Simulation summary

Within r²SCAN+rVV10, Ba2OS (Pmn2_1) is found to have an enthalpy of formation of -2.56 eV per atom.

Within mBEEF, ZnCdHg2S3Se (Pm) is found to have an enthalpy of formation of -0.47 eV per atom.

Within DFT-r2SCAN, Li4TaO4 (I4/m) is found to have an enthalpy of formation of -2.37 eV per atom.

Within r²SCAN+rVV10, Sr2InBiN (P4/mmm) is found to have an enthalpy of formation of -0.76 eV per atom.

Within DFT-r2SCAN, Er2Ni2Al (Immm) is found to have an enthalpy of formation of -0.58 eV per atom.

Sc5HfAg4 (P4/mmm) was studied in PET-OMat-S (machine-learned potential), where its enthalpy of formation equals -0.22 eV per atom.

A random alloy of AgInTe0.2Se1.8 (I-42d) was studied in r²SCAN+rVV10, where its enthalpy of formation equals -0.48 eV per atom.

Within DFT-r2SCAN, ZnSO4 (I-4) is found to have an enthalpy of formation of -1.55 eV per atom. In the lab, ZnSO4 (orthorhombic, Pnma) shows a formation enthalpy of -982.8 kJ/mol (298 K).

Within r²SCAN+U, Ni5O8 (P3_121) is found to have an enthalpy of formation of -0.87 eV per atom.

SbF5 (C2/c) was studied in r²SCAN+rVV10, where its enthalpy of formation equals -2.43 eV per atom.

Within WC, Mn2CoMg (F-43m) (remark: not the ground state; doubtful: it includes the strain energy of another functional's geometry) is found to have an enthalpy of formation of 0.37 eV per atom.

Y2S3 (Ia-3) was studied in DFT-r2SCAN, where its enthalpy of formation equals -2.43 eV per atom. Experiment gives Y2S3 (P21/m) a formation enthalpy of -1180 kJ/mol (298 K).

Nb2TaW6 (C2/m) was studied in DFT-r2SCAN, where its enthalpy of formation equals -0.07 eV per atom.

Ba4SrTiNb2O12 (R-3m) was studied in DFT-r2SCAN, where its enthalpy of formation equals -3.23 eV per atom.

Within rev-vdW-DF2, rock-salt HfN (Fm-3m) is found to have an enthalpy of formation of -2.07 eV per atom. In the lab, it shows a formation enthalpy of -369.3 kJ/mol (298 K).

AuI5 (C2/c) was studied in r²SCAN+rVV10, where its enthalpy of formation equals -0.03 eV per atom.

Within DFT-r2SCAN, LiScSe2 (P3m1) is found to have an enthalpy of formation of -1.81 eV per atom.

Within DFT-HSE06, ScBi2Se4 (R-3m) (remark: doubtful: it includes the strain energy of another functional's geometry) is found to have an enthalpy of formation of -0.76 eV per atom.

NbCu2Al (P63/mmc) was studied in DFT-r2SCAN, where its enthalpy of formation equals -0.12 eV per atom.

Within DFT-r2SCAN, Zn4PbGeO8 (C2/m) is found to have an enthalpy of formation of -1.54 eV per atom.

LiLaTl (P-6m2) was studied in DFT-r2SCAN, where its enthalpy of formation equals -0.40 eV per atom.

HfSiO4 (P6_3mc) was studied in DFT-HSE06 (remark: doubtful), where its enthalpy of formation equals -3.16 eV per atom. In the lab, HfSiO4 (I41/amd) shows a formation enthalpy of -2050 kJ/mol (powder, 298 K, drop solution calorimetry).

Ta3Mo5 (P4/mmm) was studied in DFT-r2SCAN, where its enthalpy of formation equals -0.19 eV per atom.

LaRhGa4Ge2 (P4/mmm) was studied in DFT-r2SCAN, where its enthalpy of formation equals -0.55 eV per atom.